When LaHfGe3 in P63/mmc is calculated with r2SCAN, the cell volume per atom is 21.9 A^3/atom.
We ran r2SCAN on Mg6HfO8 in Fm-3m and found that its cell volume per atom is 10.5 A^3/atom.
We ran MACE-MPA-0 (machine-learned potential) on MnMo₂Ta in Immm and found that its cell volume per atom is 15.3 A^3/atom.
We ran MACE-MPA-0+D3(BJ) (machine-learned potential) on Cl₂Se₂Th in C2/m (+1.5% isotropic strain within the (001) plane) and found that its cell volume per atom is 29.2 A^3/atom.
When HfPtS₄ in P-3m1 (+1% isotropic strain within the (0001) plane) is calculated with optB88-vdW, the cell volume per atom is 21.1 A^3/atom.
When Cu3Ti2Ta2O12 in C2/m is calculated with r2SCAN+U, the cell volume per atom is 10.9 A^3/atom.
When CoMnSi₂ in P4/mmm is calculated with r2SCAN, the cell volume per atom is 10.3 A^3/atom.
We ran MACE-MPA-0 (machine-learned potential) on CuGe₂La₂Ni in P-6m2 (-1% isotropic strain within the (0001) plane) and found that its cell volume per atom is 21.8 A^3/atom.
We ran SOGGA on Ni₅Ti in Cmmm (uniaxial strain ∥ [001]: -1%) and found that its cell volume per atom is 10.8 A^3/atom.
We ran r2SCAN on TaNiB3 in Cmcm and found that its cell volume per atom is 8.8 A^3/atom.
Measurements on AlCuO2 (P63/mmc) find a volume of 9.99 Å³/atom (diffraction). We ran r2SCAN+rVV10 on 2H delafossite AlCuO₂ and found that its cell volume per atom is 9.8 A^3/atom.
When ZrTi2GeSi5 in Cmcm is calculated with r2SCAN, the cell volume per atom is 15.3 A^3/atom.
We ran r2SCAN on Ca₆HfS₈ in Fm-3m and found that its cell volume per atom is 24.0 A^3/atom.
We ran r2SCAN+rVV10 on CoF₄Se₂Y₂ in P2/m and found that its cell volume per atom is 15.9 A^3/atom.
Experimentally, ClOY (P4/nmm) has a volume of 16.75 Å³/atom (diffraction). We ran PET-OMAD-S+D3(BJ) (machine-learned potential) on ClOY in R-3m and found that its cell volume per atom is 18.2 A^3/atom.
When CdPb₂S₄Sn in P4mm (+1% isotropic strain within the (001) plane) is calculated with PBEsol, the cell volume per atom is 24.3 A^3/atom.
When BrIn (Cmcm) is measured, the volume is 32.67 Å³/atom (diffraction). We ran optB86b-vdW on BrIn in Cmcm and found that its cell volume per atom is 31.7 A^3/atom.
When ordered Ga₀.₂₅Al₀.₅In₀.₂₅P₀.₂₅As₀.₇₅ in Pm is calculated with AM05, the cell volume per atom is 23.5 A^3/atom.
When S₆Se₂Sn₃Ti in C2 is calculated with PET-OMat-S (machine-learned potential), the cell volume per atom is 24.3 A^3/atom.
When Ti4CN in Pmma (2 + 2 superlattice) is calculated with PBEsol, the cell volume per atom is 12.7 A^3/atom.
As measured, C6H9KO8 (P21) has a volume of 9.23 Å³/atom (296 K, diffraction). We ran r2SCAN+rVV10 on C₆H₉KO₈ in P2₁ and found that its cell volume per atom is 8.8 A^3/atom.
We ran r2SCAN on FeGe₄La₂Rh in Amm2 (+1.5% isotropic strain within the (010) plane) and found that its cell volume per atom is 20.3 A^3/atom.
We ran r2SCAN on GaPtTi in P6₃/mmc and found that its cell volume per atom is 15.3 A^3/atom.
We ran r2SCAN on AlCu₄La in P-6m2 and found that its cell volume per atom is 16.3 A^3/atom.